DFT results

At the r²SCAN with HSE06 band edges level, Zr on Si's site in HfSiO4 (I41/amd) shows a number of unpaired spins in charge state +3 of 1, a number of unpaired spins in charge state +2 of 0.00, a number of unpaired spins in charge state 0 of 0.00, a number of unpaired spins in charge state -2 of 0.00, a number of unpaired spins in charge state -3 of 1 and a number of unpaired spins in charge state -4 of 0.00.

According to DFT (r2SCAN), Sc2Mg (I4/mmm) has an enthalpy of formation of -0.03 eV atom⁻¹.

According to DFT (r2SCAN), tetragonal La2MgRh4As3 (#115) has a Fermi-level density of states of 0.43 per eV per atom.

According to DFT (r2SCAN), cubic NdMgCu4 (#216) has a mean Bader charge on neodymium atoms of 1.29 e, a mean Bader charge on magnesium atoms of 1.49 e and a mean Bader charge on copper atoms of -0.69 e.

At the DFT (LDA) level, Al4SiC4 (P63mc) (-1% uniaxial strain along [0001]) shows a calculated min. direct gap of 1.784 eV. In the lab, unstrained Al4SiC4 (hexagonal wurtzite-type Al4SiC4, P63mc) shows a smallest direct gap of 3.2 eV (phase modulated spectroscopic ellipsometry).

According to hybrid DFT (HSE06), monoclinic KSm(SO4)2·H2O (#14) (remark: 4f levels left out) has a calculated bandgap of 7.53 eV.

According to a learned potential, Ge–As–Te–Se glass (10 at.% Ge, 13 at.% As, 23.9 at.% Te and 53.1 at.% Se) has a mass density of 4.545 g/cm3, a number density of atoms of 30.613 atoms/nm³ and a ⟨r⟩ of 2.355.

According to DFT-PBEsol, orthorhombic MoAl (#65) has an average DOS within approximately ±0.2 eV of the Fermi level of 0.571 states/eV per atom, a mean Fermi velocity ⟨vF⟩ of 6.625 10⁵ m/s, a Hill shear modulus of 84.69 GPa, an E_VRH of 221.2 GPa, a Hill-averaged Poisson ratio of 0.306 and an isotropic aggregate VP of 6.661 km s⁻¹.